Crystal; Symmetry; Case; Method; Result; measured
NiAs-type TiS; -; Mg-on-Ti substitution, 1 in 18; r2SCAN meta-GGA; "a 3.306 angstrom; cell parameter along the c axis 6.362 angstrom; average distance from the impurity site to the 6 nearest atoms 2.509 angstrom; relative variation of the volume per atom 1.554 %"; -
wurtzite-stannite Cu2MgSiS4; -; -; r2SCAN meta-GGA; "a 7.543 angstrom; lattice parameter b 6.406 angstrom; cell parameter along the c axis 6.170 angstrom; volumetric mass density 3.428 g/cc; average nearest-neighbour interatomic distance 2.215 angstrom; d_min(S–first shell) 2.142 angstrom"; a = 7.563, b = 6.448, c = 6.179 Å (single crystal, single-crystal X-ray diffraction, on the paper's own axes), density 3.392 g/cm³ (orthorhombic, from X-ray cell)
ordered Si0.5Ge0.5; #69; -0.5% biaxial strain in the (001) plane; r2SCAN meta-GGA; "a 3.896 angstrom; lattice parameter b 9.449 angstrom; cell parameter along the c axis 9.742 angstrom; volumetric mass density 3.731 g/cc; average nearest-neighbour interatomic distance 2.383 angstrom; d_min(Si–first shell) 2.345 angstrom"; -
Mo3TaSe8; #44; -; r2SCAN+rVV10; "a 3.350 angstrom; lattice parameter b 25.94 angstrom; cell parameter along the c axis 5.810 angstrom; volumetric mass density 7.238 g/cc; average nearest-neighbour interatomic distance 2.542 angstrom"; -
cubic Laves phase Co2Ti; -; K-on-Ti substitution, 1 in 8; r2SCAN meta-GGA; "a 6.660 angstrom; average distance from the impurity site to the 16 nearest atoms 2.923 angstrom; relative variation of the volume per atom 3.778 %"; -
Al2NiRu2; #107; +2.4% uniaxial strain along [001]; r2SCAN meta-GGA; "a 2.930 angstrom; cell parameter along the c axis 14.99 angstrom; volumetric mass density 8.124 g/cc; average nearest-neighbour interatomic distance 2.539 angstrom; d_min(Ni–first shell) 2.496 angstrom; maximum first-shell bond length around nickel 3.105 angstrom"; -
ordered In0.25Al0.75P0.25As0.75; #25; at 4 GPa; r2SCAN meta-GGA; "a 3.986 angstrom; lattice parameter b 3.986 angstrom; cell parameter along the c axis 11.28 angstrom; volumetric mass density 4.182 g/cc; average nearest-neighbour interatomic distance 2.418 angstrom; d_min(As–first shell) 2.411 angstrom"; -
PtReHf2; #65; -; r2SCAN meta-GGA; "a 4.704 angstrom; lattice parameter b 4.709 angstrom; cell parameter along the c axis 6.396 angstrom; volumetric mass density 17.30 g/cc; average nearest-neighbour interatomic distance 2.834 angstrom; avg. distance from Re to its 8 NNs 2.824 angstrom"; -